Crystal; Space group; System; Functional; Remark; Result; observed
Y4Si2O7S3; I41/amd, No. 141; N_S center, site 16f at 0.35 0 0, in the growth that favours it most; r2SCAN with HSE06 band edges; -; defect formation enthalpy with the Fermi energy at midgap 2.92 eV; -
zinc-blende CdS; -; +0.8% uniaxial strain along [111]; r2SCAN meta-GGA; without LO-TO splitting; top zone-centre optical mode 227 cm⁻¹; CdS (F-43m): highest zone-centre phonon = 246 cm⁻¹ (film, 4.1 nm, 100 K, in situ resonant Raman)
potassium magnesium plutonium bromide (KMgPuBr6); P-31c, No. 163; -; r2SCAN+rVV10; -; "electron effective mass for density of states calculations 12 m₀; effective density of states for electrons at T = 300 K 1e+21 cm⁻³; gap to the next-higher conduction band in the same spin channel 0.00 eV; energy offset to the CBM of the other spin channel 1.69 eV; hole DOS effective mass 22 m₀; effective density of states in the valence band at 300 K 2.7e+21 cm⁻³"; -
zinc indium aluminum oxide (Zn3InAlO6); R3m, No. 160; -; HSE06 hybrid DFT; -; "calculated minimum direct energy gap 3.11 eV; calculated SOC-corrected band gap 3.10 eV"; -
yttrium copper sulfide (YCuS2); Pnma, No. 62; -; r2SCAN meta-GGA; -; "average QTAIM atomic volume of Y 14.4 Å³; average QTAIM atomic volume of Cu 13.4 Å³; average QTAIM atomic volume of S 27.5 Å³"; -
EuAl2Se4; Cccm; -; r2SCAN+rVV10; -; "modulus of rigidity (G) 24.3 GPa; Young's modulus 60.2 GPa; Poisson's ratio 0.24; mass per unit volume 4.78 g/cm^3; bulk modulus under hydrostatic loading 36.7 GPa; universal anisotropy index A^U 0.49"; EuAl2Se4 (orthorhombic): density = 4.75 g/cm³ (X-ray density)
karrooite (MgTi2O5); Cmcm, No. 63; -; HSE06 with spin-orbit coupling where it matters, at 300 K; -; density of states effective mass for electrons m_de with the HSE06 hybrid functional 3.73 m₀; -
rubidium zinc arsenide (Rb2Zn5As4); Cmcm, No. 63; -; r2SCAN meta-GGA; -; mean atomic volume 22.1 Å³ per atom; volume = 22.12 Å³/atom (173 K, diffraction)
SrIn3Ga2 intermetallic; Immm, No. 71; -; r2SCAN meta-GGA; -; "ε_2 at 3 eV excluding the intraband (Drude) term 15; ε_2 at 5 eV excluding the intraband (Drude) term 3.0"; -
Fe3AuAl4 intermetallic; P4/mmm, No. 123; -; r2SCAN meta-GGA; -; "wavelength of the reflectance dip 400 nm; reflectivity at the dip 38 %"; -
Ba3Nb2O2(PO4)4; P-1, No. 2; K_Ba center, site 2i at 0.51 0.77 0.41; DD-RSH-CAM; further charges may be stable; "acceptor level (−1/0) above E_v 2.30 eV; acceptor level (−1/0) below E_c 4.91 eV"; -
ottemannite Sn2S3; -; -; optB86b-vdW; -; formation enthalpy -0.49 eV/atom; formation enthalpy = -63 kcal/mol (298 K)
Y2Pt4ZnAl3; P-4m2; -; r2SCAN meta-GGA; -; "electronic density of states N(E_F) with SO coupling 0.45 per eV per atom; binding energy per atom relative to free atoms (SOC included) 5.21 eV/atom"; -
HfVPd3Te10; P1; neutral Te vacancy (site 7 of 10), 30-atom cell; DFT (PBEsol); -; "electronic density of states near the Fermi level (within about 0.4 eV) 0.487 states/eV per atom; spin polarisation near the Fermi level 14.39 %; total spin moment m_s of the cell 2.443 μ_B; largest single-site spin moment (m_max) 1.425 μ_B"; -
Sc4AsPTe2; P2/m, No. 10; -; r2SCAN meta-GGA; -; "absorption cross section per unit volume of a small sphere in water from 400 to 700 nm 12 μm²/μm³; absorption cross section per unit volume of a small sphere in water from 700 to 1350 nm 9.4 μm²/μm³"; -
FrGdGeS4; P212121, No. 19; -; r2SCAN+rVV10; -; "Fr-site V_zz 16.4 ×10²¹ V/m²; (V_xx − V_yy)/V_zz at the Fr site 0.26; Gd-site V_zz -7.66 ×10²¹ V/m²; (V_xx − V_yy)/V_zz at the Gd site 0.62; Gd quadrupolar coupling constant C_Q (absolute value) 235 MHz; highest NQR transition frequency for Gd 125 MHz"; -
SiSe2; I-42d; Se vacancy; HSE06 hybrid DFT; -; "transition level (0/+2) above E_v 0.68 eV; transition level (0/+2) below E_c 2.60 eV; acceptor level (−1/0) above E_v 2.51 eV; acceptor level (−1/0) below E_c 0.76 eV; double acceptor level (−2/−1) above E_v 2.68 eV; double acceptor level (−2/−1) below E_c 0.59 eV"; -
R-3m Ba3P2O8(0001) on P-3m1 Tm2O2S(0001); -; -; r2SCAN+rVV10; -; "ideal work of separation 0.507 J/m²; d_min (film–substrate) 2.35 Å; dipole-induced potential shift at the interface -2.26 eV"; -
MnRhGe; P63/mmc; -; r2SCAN meta-GGA; -; "maximum ρλ over the transport axes 10.9 ×10⁻¹⁶ Ω m²; spin polarization P of the electric current 16 %"; -
C10H14ClMnN5O5; P-1; -; r2SCAN with spin–orbit coupling; -; "magnetocrystalline anisotropy coefficient 0.0099 MJ/m³; magnetic anisotropy energy (MAE) 0.021 meV per magnetic atom"; -
yttrium gallium vanadium oxide (YGaV2O8); I-4, No. 82; on the lattice of YScV2O8; HSEsol; -; calculated bandgap energy 3.15 eV; -
YInO3(11-20) with a hexagonal ZnS(10-10) [4H polytype] overlayer; -; -; r2SCAN+rVV10; -; "ideal work of separation 1.53 J/m²; d_min (film–substrate) 1.94 Å; dipole-induced potential shift at the interface 1.28 eV"; -
CaN2Cl2; C2/m, No. 12; +2.4% biaxial strain in the (001) plane; rVV10; -; lowest optical phonon frequency at Γ (imaginary shown as negative) 39.27 cm⁻¹; -
chalcopyrite LiInTe2; I-42d; -; r2SCAN+rVV10; -; "mass per unit volume 4.79 g/cm^3; signed distance to the hull of all other phases (positive above) -31 meV per atom; cohesive energy (E_coh) 3.07 eV/atom"; density = 4.87 g/cm³ (tetragonal)